First-principles data

Ba2GeSe4(010) [P21/m], terminated by Se over Ba2GeSe2 by r2SCAN+rVV10 -> tensile surface stress τ averaged over in-plane directions 0.1 N/m
Cu2AlBSe4 [I-4], Cu-site Mg (Mg_Cu), Wyckoff position 2c at (0, 0.5, 0.25), growth conditions giving the defect its lowest formation energy by r2SCAN with HSE06 band edges -> formation energy at the VBM for charge state +1 0.22 eV, formation energy at the VBM for charge state 0 2.57 eV, formation energy at the VBM for charge state -1 4.57 eV
MgTiRhAl [F-43m] by HSE06 + spin-orbit coupling -> intrinsic thermopower at 600 K 66 uV/K, intrinsic thermopower at 900 K 61 uV/K
CoPtSi4 [P4/mmm] by WC (remark: doubtful: it includes the strain energy of another functional's geometry) -> energy of mixing ΔE_mix (reference states: CoSi2 and PtSi2, both in space group Fm-3m) -11.90 meV atom⁻¹
La5InSe4 [I4/m] by r2SCAN+rVV10 (remark: metallic, and in good metals electrons carry most of the heat) -> ratio of bulk to shear moduli (K/G) 1.91, longitudinal elastic wave velocity (vl) 4.21 km s⁻¹, transverse sound velocity 2.34 km s⁻¹, mean acoustic wave velocity 2.60 km s⁻¹, θD 251 K, κph,min 0.52 W/(m K)
Ba5TeSe4 [Immm] by r2SCAN+rVV10 -> Ba a-axis RMS displacement at 298 K 0.104 Å, root-mean-square displacement of barium atoms along b at 298 K 0.108 Å, rms displacement of Ba along c at 298 K 0.105 Å, Te a-axis RMS displacement at 298 K 0.110 Å, root-mean-square displacement of tellurium atoms along b at 298 K 0.099 Å, rms displacement of Te along c at 298 K 0.107 Å
B6As (10-11) on a Si (110) substrate by r2SCAN+rVV10 -> work of separation per unit area 4.13 J/m^2, shortest film–substrate distance 1.99 Å, interfacial dipole 0.776 eV
C18H34B2FeN2 [P-1] by r2SCAN+rVV10 -> formation energy relative to the convex hull 188 meV atom⁻¹, atomization energy per atom 4.41 eV/atom, density 1.29 g cm⁻³
Y2Au3Sn2 [R-3m] by r2SCAN meta-GGA -> L* (CIELAB colour) 81, CIELAB red-green coordinate a* 0.00, b* coordinate in CIELAB colour space 3, chroma C* 3
GeSi2As3 [C2/m], As-site Sn (Sn_As), Wyckoff 4i, x = 0.34, y = 0, z = 0.95, growth conditions giving the defect its lowest formation energy by r2SCAN+rVV10 with HSE06 band edges -> formation energy for EF in the middle of the band gap 0.79 eV
Cs2HfF4Br2 [C2/m] by r2SCAN meta-GGA -> mean atomic volume 28.3 Å3/atom
berthierite (FeSb2S4) by rVV10 -> length of lattice vector a 11.408 Å, lattice parameter b 3.685 Å, cell parameter along the c axis 13.881 Å [expt.: a = 11.401, b = 3.758, c = 14.148 Å (diffraction, on the paper's own axes)]
ilmenite LiNbO3(0001) by r2SCAN+rVV10 -> surface ionization potential 6.99 eV
BaSrZn2O2Se2 [P3m1] by r2SCAN meta-GGA -> valence-band separation Ev1 − Ev2 0.00 eV
CaAgScS3 [P21/m], vacant Sc site (Va_Sc), under the most favorable growth conditions for the defect by r2SCAN with HSE06 band edges (remark: further charges may be stable) -> formation energy at the VBM for charge state -3 1.83 eV
Rb2NaRuF6 [Fm-3m] by r2SCAN meta-GGA -> average Bader charge of Rb 0.91 e, average Bader charge of Na 0.91 e, average Bader charge of Ru 1.77 e, average Bader charge of F -0.75 e
Sc3SI4Br3 [P3m1] by r2SCAN+rVV10 -> formation energy per atom -1.71 eV/atom
PbTe3 [Im-3m] by r2SCAN+rVV10 -> per-atom electron population of the occupied Pb(6s) states 1.9, barycentre of the filled part of the Pb 6s band referenced to the Fermi energy -7.96 eV, per-atom electron population of the occupied Pb(6p) states 1.9, per-atom electron population of the occupied Te(5s) states 1.9, barycentre of the filled part of the Te 5s band referenced to the Fermi energy -11.27 eV, per-atom electron population of the occupied Te(5p) states 4.1
AgSn5 [Cmmm] by r2SCAN meta-GGA -> per-atom electron population of the occupied Ag(4d) states 9.8, barycentre of the filled part of the Ag 4d band referenced to the Fermi energy -5.08 eV, per-atom electron population of the occupied Sn(5s) states 1.7, barycentre of the filled part of the Sn 5s band referenced to the Fermi energy -6.61 eV, per-atom electron population of the occupied Sn(5p) states 2.4, barycentre of the filled part of the Sn 5p band referenced to the Fermi energy -3.29 eV
SrCa2O3 [P-3m1], O-site F (F_O), 1b position, fractional coordinates 0, 0, 0.5, optimal growth conditions for forming the defect by r2SCAN with HSE06 band edges -> formation energy for EF in the middle of the band gap -0.92 eV
GeSeS [Pmm2], electrons by HSE06 + spin-orbit coupling -> Seebeck coefficient S at room temperature and doping concentration 1e+18 cm⁻³ -351 uV/K, Seebeck coefficient S at room temperature and doping concentration 1e+19 cm⁻³ -174 uV/K, Seebeck coefficient S at room temperature and doping concentration 1e+20 cm⁻³ -73 uV/K, Seebeck coefficient S at room temperature and doping concentration 1e+21 cm⁻³ -30 uV/K
Bi2ScInO6 [R3] by r2SCAN meta-GGA -> electron Fröhlich coupling constant 2.10, binding energy of the electron polaron 125 meV, electron-polaron mass m_pol 1.1 m_e, effective LO phonon energy ħω_LO 58 meV
Sr2O(CN2) [R-3m], native O interstitial (O_i), under the most favorable growth conditions for the defect by r2SCAN with HSE06 band edges (remark: further charges may be stable) -> formation energy at the VBM for charge state 0 3.98 eV, formation energy at the VBM for charge state -1 6.44 eV, formation energy at the VBM for charge state -2 8.70 eV
Na2InScSeS3 [Pm] by DFT (PBEsol) -> lowest zone-center optical phonon frequency (negative if imaginary) 70.13 1/cm
Hf3GeO8(112) [I-42m] by r2SCAN meta-GGA -> surface energy σ 1.52 J/m^2
Ag2HgSnS4 [I-42m], ε = +1% along [001], all other strain components zero by MACE-MPA-0 (machine-learned potential) -> lowest zone-center optical phonon frequency (negative if imaginary) 32.12 1/cm
BaCeBeSe4 [P21/m] by r2SCAN+rVV10 -> Ba 5d partial density of states at the Fermi level per eV per Ba atom 0.009, Ce 5d partial density of states at the Fermi level per eV per Ce atom 0.022, Ce 4f partial density of states at the Fermi level per eV per Ce atom 2.34, Se 4p partial density of states at the Fermi level per eV per Se atom 0.074
Hf2Ru5GaB2 [P4/mbm] by r2SCAN meta-GGA -> density of states at the Fermi level 0.58 per eV per atom
VMoSiC3 [P3m1] by DFT (PBEsol) -> mean atomic volume 11.4 Å3/atom
a-ZrO2/Hf3Al interface by r2SCAN with HSE06 band edges (remark: a learned potential made the glass; doubtful) -> Schottky barrier height for holes 4.202 eV
FeCoP [P-62m] by r2SCAN meta-GGA -> density 7.50 g cm⁻³, formation energy ΔEcp relative to the most competing phases 15 meV atom⁻¹, atomization energy per atom 4.68 eV/atom, DOS at the Fermi level 0.46 per eV per atom
LaCo3Ge2 [P63/mmc] by r2SCAN meta-GGA -> magnetic moment 0.00 Bohr magnetons per atom